First-principles data

With r2SCAN+rVV10, we obtain for thorium triselenide (space group P21/m) an effective mass of holes at 5° to the a-axis of 1.6 m₀, an effective mass of holes in the b direction of 2.4 m₀ and a hole eff. mass (5° from ab-plane normal) of 8.0 m₀.
Calculations on ScBiSe3 (space group P21/m) with DFT-LDA yield a volume per atom of 26.2 Å³ per atom.
Calculations on the interface between TiNi and InGaAs2(110) with r2SCAN with HSE06 band edges (remark: this method failed its lab check) yield a φBn of -0.27 eV and a φBp of 0.79 eV.
With r²SCAN, we obtain for WMnCo2 (space group P4/mmm) a (ρλ)_max (worst transport axis) of 13.1 ×10⁻¹⁶ Ω m² and a spin polarisation of the current of 43 %.
Calculations on Sr4Ca3Ag2 (space group C2/m) with r²SCAN yield a C44 of 4.1 GPa, a C55 of 7.0 GPa, a C66 of 13.6 GPa, a C15 of 0.4 GPa, a C25 of 0.6 GPa and a C35 of 1.0 GPa.
Calculations on InGeTe3 (space group P-31m) with GW (G0W0 from r2SCAN) yield a calculated minimum direct energy gap of 1.39 eV, a quasi-particle pole strength at the valence band top of 0.75, a QP renormalization factor Z_CBM of 0.77, a calculated band gap with SOC of 0.92 eV and a calculated SOC-corrected minimum direct gap of 1.13 eV.
With r²SCAN, we obtain for Cu3N (space group Pm-3m) a temperature coefficient of the band gap at 300 K of 0.11 meV/K, a band gap ZPR of 27 meV, a band-gap renormalisation ΔEg at T = 300 K of 47 meV, a change in band gap from 0 to 300 K of 20 meV and an orientationally averaged clamped-ion permittivity of 12.50.
Calculations on C14H10Br2CuN4 (space group P21/c) with r2SCAN+rVV10 yield a magnitude of the Br quadrupole coupling constant of 195 MHz and a highest ν_NQR(Br) of 99.3 MHz.
With r2SCAN+rVV10, we obtain for SrGaAs (space group Pnma) (at 600 K) a cubic anharmonicity of the forces at classical thermal amplitudes as a percentage of the harmonic term of 30, a percentage contribution of four-phonon processes to the scattering of heat-carrying phonons of 10 and a percent of lattice heat conduction due to interband phonon tunneling of 12.
With r2SCAN+rVV10, we obtain for rhombohedral RbLuO2(0001) with a cubic HfRu(110) overlayer (remark: this method failed a lab check: work of separation) an interfacial work of separation of 0.417 J/m^2.
Calculations on TlCu2O2(SeO4)2 (space group C2/m) with r²SCAN (remark: has imaginary modes; without LO-TO splitting) yield an ω_max(Γ) of 949 cm⁻¹.
Calculations on CaTe2 (space group Pa-3) with r2SCAN+rVV10 shifted to the HSE06 gap yield a coefficient of direct absorption for 589 nm light of 0.00 per μm and a η_max of an ideal 0.5 μm thick solar cell (direct transitions only) of 9.5 %.
With r2SCAN+rVV10, we obtain for La3Bi7 (space group Cmmm) a volume per atom of 31.4 Å³ per atom.
Calculations on LaYNi2Al4 (space group Amm2) with r²SCAN yield a N(EF) of 0.47 per eV per atom.
With r2SCAN+SOC, we obtain for Hg3Zn5S7Se (space group P3m1) a volume per atom of 22.2 Å³ per atom.
Calculations on Rb3RhO2 (space group P41212) (double counting: following, kelvin: 1200) with PBEsol+DMFT at 1200 K, paramagnetic yield a DMFT bandgap Eg in the PM phase of 0.9 eV, a max. long-lived local moment mz (DMFT, PM phase) of 1.70 μB and a largest DMFT instantaneous local moment m_inst along the spin quantisation axis of 1.89 μB.
Calculations on Ba2ErSbO6 (space group Fm-3m) with r²SCAN yield a volume per atom of 14.9 Å³ per atom. Experimentally, it has a volume of 14.80 Å³/atom (diffraction).
With r²SCAN, we obtain for polar Dion–Jacobson phase CsNdNb2O7 a CBM effective mass of 0.94 m₀.
With r2SCAN+rVV10, we obtain for KLiScBr5 (space group C2/c) a magnitude of the Li quadrupole coupling constant of 0.031 MHz, a highest ν_NQR(Li) of 0.016 MHz, an electric field gradient (EFG) Vzz at scandium nuclei of 1.50 ×10²¹ V/m², an electric field gradient asymmetry η at the scandium nucleus of 0.37, a magnitude of the Sc quadrupole coupling constant of 8.00 MHz and a highest ν_NQR(Sc) of 1.69 MHz.
Calculations on Cd2Sn2AsP3 (space group C2) with the Wannier-Mott model (on r2SCAN's masses and permittivity) (remark: by the Wannier-Mott model) yield a calculated exciton binding energy included in the optical gap of 0.00 eV.
Calculations on WBr2Cl2 (space group C2/m) with r2SCAN+U+rVV10 yield a formation energy per atom of -0.76 eV/atom.
Calculations on HfNbZn2 (space group P4/mmm) with r²SCAN yield an unscreened Drude plasma energy of 4.84 eV, a minimum principal-axis bare plasma energy ħω_p,min of 3.70 eV, a lowest plasmon energy of 16.36 eV, a solar absorptance of an opaque sample of 43 %, a daylight transmittance of a 10 nm film of 28 % and a width of the hyperbolic frequency range of 0.00 eV.
Calculations on CaIrVO6 (space group C2/c) with r²SCAN yield a formation energy per atom of -2.04 eV/atom.
With r²SCAN, we obtain for sodalite-type C4A3 a density of 2.59 g cm⁻³, a formation energy ΔEcp relative to the most competing phases of 38 meV atom⁻¹ and a crystal binding energy relative to isolated atoms of 6.19 eV/atom. Experiment gives it a density of 2.5 g/cm³ (sodalite type, single crystal, directly measured density).